InAs(100) with a CaNb$_{2}$O$_{4}$(100) overlayer by r2SCAN+rVV10 => work of separation 1.08 J/m², shortest distance across 2.60 Å, interface dipole -0.288 eV
Gd$_{3}$K$_{3}$P$_{4}$S$_{16}$ [C2/c] by r2SCAN+rVV10 => calculated least direct gap 2.66 eV
CsKAu$_{2}$Te$_{2}$ (cesium potassium gold telluride) [P$\bar{3}$m1, trigonal] by DFT-HSE06 => calculated band gap 0.07 eV
monolayer MoTe2 on Sc(10-10) by r2SCAN+rVV10 with HSE06 band edges (remark: this method failed a lab check: a barrier's change between two contacts, against spectra) => electron barrier 0.744 eV, hole barrier 0.632 eV
TaNiAl$_{2}$ intermetallic [P4/mmm] by HSE03+SOC => calculated band gap 0.00 eV
BaYbCN$_{2}$Cl$_{2}$ [Cm] by DFT-r2SCAN => electrons per atom (filled shells, Ba 5p) 5.8, band centre from the valence band top (filled shells, Ba 5p) -15.01 eV, electrons per atom (filled shells, Yb 5d) 0.9, band centre from the valence band top (filled shells, Yb 5d) -6.54 eV, electrons per atom (filled shells, Yb 4f) 13.9, band centre from the valence band top (filled shells, Yb 4f) -0.09 eV
MnFe$_{2}$Ni intermetallic [P4/mmm] by PBEsol+DMFT => largest lasting moment of a d shell in the paramagnet 1.099 μB, largest instantaneous moment of a d shell 2.172 μB, mass enhancement of the quasiparticles 2.323
HfSeI$_{2}$ [R3m] by DFT-PBEsol (remark: doubtful: it relaxed to a cell whose proportions differ from the given one's by over 8%) => formation energy -0.62 eV/atom
strontium copper germanide Sr$_{2}$CuGe$_{3}$ [Fmmm] by DFT-r2SCAN => resistivity times mean free path along worst axis 132 ×10⁻¹⁶ Ω m²
ordered SrHf$_{0.5}$Zr$_{0.5}$O$_{3}$ [Fm$\bar{3}$m] by DFT-r2SCAN => bulk modulus 170 GPa
barium yttrium nickel phosphide BaYNi$_{2}$P$_{2}$ [P$\bar{3}$m1] by DFT-r2SCAN => mean Bader basin volume (Ba) 25.4 Å³, mean Bader basin volume (Y) 14.4 Å³, mean Bader basin volume (Ni) 15.7 Å³, mean Bader basin volume (P) 22.3 Å³
SrIr$_{2}$ intermetallic [Fd$\bar{3}$m], (111) surface, Sr-terminated, with 3 Ir beneath by DFT-r2SCAN => work function 1.61 eV
ZnLiAsO$_{4}$ [I$\bar{4}$] by DFT-r2SCAN => lowest optical phonon at the zone centre (negative if imaginary) 165.6 cm⁻¹
Mn$_{12}$Fe$_{17}$ intermetallic [I$\bar{4}$3m] by DFT-r2SCAN => net magnetic moment 1.58 μB/atom
copper chromium vanadium oxide CuCrV$_{4}$O$_{12}$ [C2] by r2SCAN+U => net magnetic moment 0.17 μB/atom
PbCl2 [P21/m], +1.5% biaxial strain in the (100) plane by DFT-PBEsol => energy relative to the unstrained cell 1.237 meV/atom, mean in-plane stress, positive in tension 0.443 GPa
sodium lithium oxide NaLi$_{5}$O$_{6}$ [Cm] by r2SCAN+D3(BJ) => hole mass (harmonic mean over directions) 2.983 m_e
ordered BaTe$_{0.25}$Se$_{0.5}$S$_{0.25}$ [Imma] by r2SCAN+rVV10 and r2SCAN => mean longitudinal polar phonon 22 meV
SrCu$_{2}$ZnAl intermetallic [Imm2] by DFT-r2SCAN => mean Bader basin volume (Sr) 18.6 Å³, mean Bader basin volume (Cu) 20.0 Å³, mean Bader basin volume (Zn) 21.9 Å³, mean Bader basin volume (Al) 14.2 Å³
ordered Sr$_{0.5}$Ca$_{1.5}$CuSb [P$\bar{4}$m2] by HSE12s (remark: doubtful: it includes the strain energy of another functional's geometry) => energy of mixing from Sr2CuSb and Ca2CuSb in the Fm-3m structure 9.192 meV/atom
potassium iron disulfide [C2/c] by DFT-r2SCAN => largest spin moment within a sphere 3.24 μB; vs experimental value: ordered moment 2.43 μB (for Fe)
scandium hafnium zirconium nitride Sc$_{3}$Hf$_{2}$ZrN$_{6}$ [C2/m] by DFT-r2SCAN => states at Fermi level with spin-orbit coupling 0.23 per eV per atom, cohesive energy with spin-orbit coupling 6.97 eV/atom
Ni2Pt6Al [P42/mnm] by DFT-r2SCAN => site moments (Ni) 0.91 μB
LaOsGe3 [I4mm] by DFT-r2SCAN => shear modulus 55.2 GPa, Young's modulus 142 GPa, Poisson ratio 0.28, density 9.01 g/cm³, hydrostatic bulk modulus 108 GPa, universal anisotropy index 0.13
Sn$_{3}$SSe$_{5}$ [P3m1] by optPBE-vdW => mean electron effective mass 0.35 m_e
BaAgGa$_{2}$Sn intermetallic [Imm2] by DFT-r2SCAN => states at the Fermi level per eV per atom of its element (Ba 5d) 0.39, states at the Fermi level per eV per atom of its element (Ag 4d) 0.065, states at the Fermi level per eV per atom of its element (Ga 4s) 0.073, states at the Fermi level per eV per atom of its element (Ga 4p) 0.37, states at the Fermi level per eV per atom of its element (Sn 5s) 0.052, states at the Fermi level per eV per atom of its element (Sn 5p) 0.41
β-lithium boronitride, N self-interstitial by r2SCAN with HSE06 band edges => unpaired electrons (charge 0) 1, unpaired electrons (charge -1) 0.00, unpaired electrons (charge -2) 1, unpaired electrons (charge -3) 0.00
SrSbAsO$_{6}$ [P312], absolute temperature 300 K by DFT-r2SCAN => frequency below which heat is carried in 100 nm grains (50%) 90 cm-1, frequency below which heat is carried in 100 nm grains (90%) 287 cm-1
nickel manganese oxide NiMn$_{4}$O$_{5}$ [I4/m] by r2SCAN+U => largest atomic moment 4.22 μB, magnetisation 0.00 T, lead of parallel spins over the best other order -76 meV per magnetic atom
Ti$_{4}$ScC$_{4}$O [P4/nmm] by DFT-r2SCAN => formation energy -1.45 eV/atom
Y2Mg3Au2 [C2/m] by DFT-r2SCAN => plasma frequency 3.93 eV, rms Fermi velocity 5.34 ×10⁵ m/s, resistivity times mean free path 18.3 ×10⁻¹⁶ Ω m², lowest plasma frequency 2.33 eV, highest plasma frequency 4.89 eV, resistivity times mean free path along best axis 13.1 ×10⁻¹⁶ Ω m²
rhombohedral europium oxide fluoride, absolute temperature 300 K by DFT-r2SCAN => frequency below which heat is carried in 100 nm grains (50%) 95 cm-1, frequency below which heat is carried in 100 nm grains (90%) 225 cm-1